Simulation summary

r²SCAN+rVV10 gives CsAs4O6F (C2/m) an atomic volume of 17.6 A^3/atom.
DFT-LDA gives a 2D slab of 1T-TiSe2 (P-3m1) (3-layer slab) a cleavage energy E_cl of 0.34 J m⁻².
PET-MAD-S 1.6 (machine-learned potential) gives antifluorite Li2S (+3% equibiaxial strain in (110)) an atomic volume of 16.1 A^3/atom. In experiments on unstrained Li2S (Fm-3m), the volume is 15.62 Å³/atom (diffraction).
hybrid DFT (HSE06) predicts that NbOBr2 (Imm2) has a calculated E_g^dir of 2.00 eV.
DFT (r2SCAN) predicts that HfTi2C2N (P-3m1) has a min. optical phonon freq. at Γ (imag. as negative) of 158.9 cm⁻¹, a basal-plane resistivity due to electron-phonon scattering at 300 K of 14.68 uOhm cm, a c-axis ρ_e-ph at 300 K of 17.24 uOhm cm, a λ_ep of 0.380 and a conduction-electron mean free path at 300 K of 9.287 nm.
DFT (r2SCAN) predicts that TbPo (P-6m2) has a ΔH_f of -1.22 eV atom⁻¹.
EAM (force field) gives CoAl5 (P2/m) a min. optical phonon freq. at Γ (imag. as negative) of 115.4 cm⁻¹.
DFT (PBEsol) gives NaTl-type LiGa a ρ of 4.376 g/cm3, a mean nearest-neighbour distance of 2.664 angstrom, a lattice parameter a of 6.151 angstrom and an avg. NN distance at the Ga site (8 neighbors) of 2.664 angstrom. In experiments on it, a = 6.2 Å (NaTl type).